With r2SCAN, we obtain for cubic Cu3NaO4 in Pm-3n, #223 (remark: the magnetic order is undecided) a maximum local magnetic moment of 0.27 μB, a magnetization of 0.00 T, an absolute value of the spin polarization at EF of 0.0 % and a min(E_non-FM) − EFM of -3 meV per magnetic atom.
With r²SCAN+rVV10, we obtain for rhombohedral OsMn2Na3H9 in R32, #155 a maximum local magnetic moment of 3.49 μB, a magnetization of 0.00 T and a min(E_non-FM) − EFM of -94.1 meV per magnetic atom.
With r²SCAN+U, we obtain for trigonal Ni2CdF9 in P3, #143 a maximum local magnetic moment of 2.16 μB and a magnetization of 0.24 T.
Calculations on cubic Mg5Gd in F-43m, #216 with r2SCAN yield a maximum local magnetic moment of 7.53 μB, a magnetization of 0.00 T, an absolute value of the spin polarization at EF of 0.0 % and a min(E_non-FM) − EFM of -60 meV per magnetic atom.
Calculations on tetragonal Mn2TiK4Sb4 in I-42m, #121 with r²SCAN+rVV10 yield a maximum local magnetic moment of 4.29 μB, a magnetization of 0.00 T and a min(E_non-FM) − EFM of -21.1 meV per magnetic atom.
Experimentally, CaCrO3 (Pnma) has an ordered moment of 1.2 μB (for Cr, at a low temperature, by neutron diffraction, on a powder). Calculations on CaCrO3 in Pnma with r2SCAN yield a maximum local magnetic moment of 1.57 μB, a magnetization of 0.00 T and a min(E_non-FM) − EFM of -24 meV per magnetic atom.
With r²SCAN+U, we obtain for NiCo2TeO6 in R-3 a maximum local magnetic moment of 2.57 μB, a magnetization of 0.00 T and a min(E_non-FM) − EFM of -5 meV per magnetic atom.
Calculations on Rb2NbCl6 in I4/mmm with r2SCAN yield a maximum local magnetic moment of 0.62 μB, a magnetization of 0.00 T and a min(E_non-FM) − EFM of -3 meV per magnetic atom.
Calculations on La12Ni2Sn3 in I4/mmm with r2SCAN yield a maximum local magnetic moment of 0.12 μB, a magnetization of 0.05 T, an absolute value of the spin polarization at EF of 18 % and a min(E_non-FM) − EFM of 3 meV per magnetic atom.
With PBEsol, we obtain for Cr3IrN in P-4m2 a maximum local magnetic moment of 0.74 μB, a magnetization of 0.07 T, an absolute value of the spin polarization at EF of 16 % and a min(E_non-FM) − EFM of 20 meV per magnetic atom.
Calculations on Eu2CrTaO6 in Fm-3m with HSE06 yield a maximum local magnetic moment of 6.86 μB, a magnetization of 1.05 T and a min(E_non-FM) − EFM of -20 meV per magnetic atom.
With r²SCAN+U, we obtain for orthorhombic Co2As2O7 in Amm2, #38 a maximum local magnetic moment of 2.62 μB, a magnetization of 0.00 T and a min(E_non-FM) − EFM of -5 meV per magnetic atom.
Calculations on AgRhF6 in P-1 with r2SCAN yield a maximum local magnetic moment of 0.69 μB and a magnetization of 0.22 T.
With r2SCAN, we obtain for cubic CdNi4Pu in F-43m, #216 a maximum local magnetic moment of 4.50 μB, a magnetization of 0.06 T, an absolute value of the spin polarization at EF of 3 % and a min(E_non-FM) − EFM of -24 meV per magnetic atom.
With r2SCAN, we obtain for Na5Fe6Ge2As4 in Cm a maximum local magnetic moment of 2.94 μB.
Calculations on trigonal Lu2B in P-3m1, #164 with r2SCAN yield a maximum local magnetic moment of 0.06 μB, a magnetization of 0.00 T, an absolute value of the spin polarization at EF of 0.0 % and a min(E_non-FM) − EFM of -10 meV per magnetic atom.